| Crystal | Symmetry | System | Functional | Remark | Result | expt. |
|---|---|---|---|---|---|---|
| TiPdO4 | I41md | Ti interstitial (Ti_i) | HSE06 hybrid DFT | - | (4+/2+) thermodynamic transition level above the valence band edge 1.33 eV; (4+/2+) thermodynamic transition level below the conduction band edge 0.82 eV | - |
| Sn3Sr2BaO9 | C2 | - | r2SCAN meta-GGA | - | number of 2p electrons per oxygen atom in filled states 5.2; occupied O 2p band center relative to the valence band maximum -1.69 eV | - |
| Ag2CuSbO4 | C2/m | - | r2SCAN+rVV10 | the magnetic order is undecided | largest atom-resolved magnetic moment 0.67 Bohr magnetons; volume magnetization μ0M 0.00 T; modulus of the electron spin polarization P(EF) 0.00 %; min(E_non-FM) − EFM -4 meV per magnetic atom | - |
| CaTiO3(010) (Pnma)/TiO2(112) (I41/amd) junction | - | - | r2SCAN+rVV10 | - | work of separation W_sep 1.65 J/m^2; shortest interfacial contact distance 1.86 Å; interface dipole Δ -0.997 eV | - |
| WFeBa2O6 | Immm | - | r2SCAN+U | - | electron effective mass 1.40 m_0 | - |
| ordered Mg0.5Zn0.5Te | P3m1 | - | r2SCAN with spin–orbit coupling | - | Seebeck coefficient Sa of the undoped material at 900 K -641 μV K⁻¹; Seebeck tensor component Scc at 900 K without doping -550 μV K⁻¹ | - |
| WTa3Ca3N7Cl | R3m | dopants on mutually distant sites | PET-OMat-S (machine-learned potential) | doubtful: the cells may differ in a second way, such as a distortion that only some of them made, so their differences needn't come from the stated change | E_int of the pair (< 0 for attraction) 1.064 eV | - |
| ZnSc3C | Pm-3m | - | r2SCAN meta-GGA | - | elastic stiffness C11 206 GPa; elastic stiffness C12 46.3 GPa; elastic stiffness C44 70.5 GPa | - |
| Al4CoRh2 | R-3m | - | optPBE-vdW | - | V/N 14.5 Å3/atom | - |
| SrIr2Ge2 | I4/mmm | - | r2SCAN+rVV10 | - | shear modulus G 77 GPa; Young's modulus 187 GPa | - |
| La2NiIrGa | P4/nmm | - | r2SCAN meta-GGA | - | dNN(Ni–Ga) 2.40 Å; dNN(La–Ir) 2.73 Å | - |
| GaAuZr | P63mc | (11-20) facet, thickness t = 6.5 Å | PET-OMat-S (machine-learned potential) | - | γ_surf 1.54 J/m^2 | - |
| ordered Ga0.6Al0.4P0.8Sb0.2 | Imm2 | +1.5% (001) biaxial strain | HSE06 hybrid DFT | - | V/N 22.3 Å3/atom | - |
| Lu2Ba3O6 | I4/mmm | Ba 3d5/2 | HSE06 hybrid DFT | - | binding energy relative to the valence band maximum 773.64 eV | - |
| Mn3Ga(001) (I4/mmm)/ZnTe(100) (F-43m) junction | - | - | r2SCAN+rVV10 | this method failed a lab check: work of separation | work of separation W_sep 1.69 J/m^2 | - |
| PdRb5As2 | P63/mmc | - | r2SCAN+rVV10 | - | dNN(Pd–As) 2.43 Å; dNN(Rb–Pd) 3.40 Å; dNN(Rb–As) 3.44 Å | - |
| AlCdCuTe3 | Cm | - | r2SCAN meta-GGA | - | refractive index for polarisation parallel to the b-axis 2.858; refractive index for light polarized at θ = 54° from z and φ = 0° from x 2.914; refractive index for light polarized at θ = 36° from z and φ = 180° from x 2.932 | - |
| InZn3Ag4Ba2 | P-4m2 | - | r2SCAN meta-GGA | - | lightness in the CIE L*a*b* color space 89; redness (a*) -3; colour coordinate b* 3; chroma (C*ab) 4 | - |
| Li7Ge2B3O12 | I-4 | - | B3LYP | - | magnetic moment 0.00 μB per atom | - |
| NbLaO4 | I41/amd | - | r2SCAN meta-GGA | - | V/N 16.5 Å3/atom | NbLaO4 (C2/c): volume = 13.95 Å³/atom (diffraction) |
| Sr2Ir4Ge3Sb | P-4m2 | - | r2SCAN meta-GGA | - | principal EFG component Vzz at the Sr site 2.37 ×10²¹ V/m²; Sr quadrupolar asymmetry parameter ηQ 0.12; absolute value of eQV_zz/h at the strontium nucleus 17.5 MHz; highest Sr NQR frequency 2.91 MHz; principal EFG component Vzz at the Sb site -14.9 ×10²¹ V/m²; Sb quadrupolar asymmetry parameter ηQ 0.00 | - |
| ordered Ba0.5Sr1.5NpN3 | C2/m | - | r2SCAN meta-GGA | - | principal EFG component Vzz at the Ba site -33.9 ×10²¹ V/m²; Ba quadrupolar asymmetry parameter ηQ 0.31; absolute value of eQV_zz/h at the barium nucleus 194 MHz; highest Ba NQR frequency 98.3 MHz | - |
| B7Bi3As2Sb2 | R3m | - | PET-MAD-S 1.6 (machine-learned potential) | without LO-TO splitting | highest-frequency Γ mode without LO–TO splitting 680 cm^-1 | - |
| Ga2Rh2Mg | P4/mbm | - | r2SCAN meta-GGA | - | average net Bader charge per Mg atom 1.56 e; average net Bader charge per Rh atom -1.11 e; average net Bader charge per Ga atom 0.33 e | - |
| Ce3O4Te | P4/mmm | - | r2SCAN+U | - | dNN(Ce–O) 2.30 Å; dNN(Ce–Te) 3.52 Å | - |
| Al3CoV12 | Pmmm | (001) facet, half a plane of V termination above V2Al and V | r2SCAN meta-GGA | - | work function φ 3.87 eV | - |
| CrInMgS4 | Imma | - | r2SCAN meta-GGA | - | formation energy relative to the convex hull 24 meV/atom; cohesive energy 3.90 eV per atom; mass per unit volume 3.67 g/cm3 | - |
| ordered Ba1.5Sr0.5HfS4 | C2 | - | r2SCAN meta-GGA | without LO-TO splitting | highest-frequency Γ mode without LO–TO splitting 387 cm^-1 | - |
| Ba3PdO4 | I4/mmm | - | mBJ | - | median optical transition energy E_med 7.407 eV | - |
| Pt2Fe | Cmcm | - | r2SCAN meta-GGA | - | magnetic moment 1.31 μB per atom | - |
| CoCu2Sr2O7 | P1 | - | r2SCAN+U | - | average net Bader charge per Sr atom 1.62 e; average net Bader charge per Cu atom 1.30 e; average net Bader charge per Co atom 1.60 e; average net Bader charge per O atom -1.06 e | - |
| BaSrO2 | R-3m | Ba on Sr's site | r2SCAN with HSE06 band edges | - | ZPL (e⁻ capture at q = +1) 3.33 eV; Franck–Condon shift for electron capture at charge +1 0.39 eV; Eem (radiative e⁻ capture, initial charge +1) 2.93 eV; 300 K emission peak width (FWHM) for capture of a CBM electron by the +1 charge state 0.34 eV | - |